First-principles data

* HfTiCoRh [F-43m]: r2SCAN calculated E$_{gap}$ with SO coupling 0.00 eV
* trigonal Ce$_2$RaTe$_3$ [P-3m1, No. 164]: r2SCAN+rVV10 calculated E$_{gap}$ with SO coupling 0.00 eV
* orthorhombic ordered V$_3$Sn$_{0.25}$Ge$_{0.75}$ [Pmmm, No. 47]: r2SCAN calculated E$_{gap}$ with SO coupling 0.00 eV
* monoclinic Sn$_2$Ga$_2$In$_5$ [C2/m, No. 12]: r2SCAN calculated E$_{gap}$ with SO coupling 0.00 eV
* orthorhombic Al$_{10}$Os$_2$Yb [Cmcm, No. 63]: r2SCAN calculated E$_{gap}$ with SO coupling 0.00 eV
* tetragonal Ir$_4$MgSi$_6$ [I-42m, No. 121]: r2SCAN calculated E$_{gap}$ with SO coupling 0.00 eV
* orthorhombic AlZn$_2$PdIr$_2$Zr$_3$ [Amm2, No. 38]: r2SCAN calculated E$_{gap}$ with SO coupling 0.00 eV
* GaP$_{0.375}$As$_{0.625}$ [P6$_3$mc, No. 186], randomly substituted solid solution: HSE06 calculated E$_{gap}$ with SO coupling 1.60 eV
* HfNbS4 [P2/m]: r2SCAN+rVV10 calculated E$_{gap}$ with SO coupling 0.00 eV
* monoclinic NbTaSc$_2$C$_4$ [P2/m, No. 10]: HSE06 calculated E$_{gap}$ with SO coupling 0.00 eV
* cubic La$_6$SrTe$_8$ [Fm-3m, No. 225]: HSE06 calculated E$_{gap}$ with SO coupling 0.00 eV
* tetragonal Sn$_2$V$_5$Ta [P-4m2, No. 115]: r2SCAN calculated E$_{gap}$ with SO coupling 0.00 eV
* Ti$_{0.633}$Zr$_{0.367}$S$_3$ [P2$_1$/m, No. 11], randomly substituted solid solution: HSE06 calculated E$_{gap}$ with SO coupling 1.39 eV, calculated minimum vertical gap between the valence and conduction bands 1.41 eV, calculated bowing constant of the band gap 0.15 eV
* orthorhombic gallium bismuthide [Fmmm, No. 69]: HSE06 calculated E$_{gap}$ with SO coupling 0.00 eV
* tetragonal PtCuO$_4$ [I4$_1$md, No. 109]: r2SCAN calculated E$_{gap}$ with SO coupling 0.00 eV
* ZnSnAs$_{0.75}$P$_{1.25}$ [I-42d, No. 122], randomly substituted solid solution: HSE06 calculated E$_{gap}$ with SO coupling 1.29 eV, calculated bowing constant of the band gap 0.10 eV
* ZnAlPSe [R3m]: HSE06 calculated E$_{gap}$ with SO coupling 2.63 eV
* tetragonal AuPd$_2$Ni [P4/mmm, No. 123]: r2SCAN calculated E$_{gap}$ with SO coupling 0.00 eV
* Si$_{0.967}$Sn$_{0.033}$ [Fd-3m, No. 227], randomly substituted solid solution: HSE06 calculated E$_{gap}$ with SO coupling 1.07 eV
* tetragonal AgIrSr$_2$N [P4/mmm, No. 123]: r2SCAN calculated E$_{gap}$ with SO coupling 0.00 eV
* monoclinic PdTa$_2$S$_6$ [C2/m, No. 12]: r2SCAN+rVV10 calculated E$_{gap}$ with SO coupling 0.00 eV [measured: PdTa2S6 (C2/m): band gap = 0.82 eV (nanostructure, 3 layers)]
* PbMg24Zn7Te32 [P-43m]: HSEsol calculated E$_{gap}$ with SO coupling 1.85 eV, ρ$_{calc}$ 4.28 g/cm^3, energy relative to competing phases 26 meV/atom
* BaSn$_{0.5}$Zr$_{0.5}$(PO$_4$)$_2$ [C2/m, No. 12], randomly substituted solid solution: HSE06 calculated E$_{gap}$ with SO coupling 6.17 eV, calculated minimum vertical gap between the valence and conduction bands 6.34 eV, calculated bowing constant of the band gap -0.45 eV
* trigonal Ag$_2$YbSe$_2$ [P-3m1, No. 164]: r2SCAN calculated E$_{gap}$ with SO coupling 0.00 eV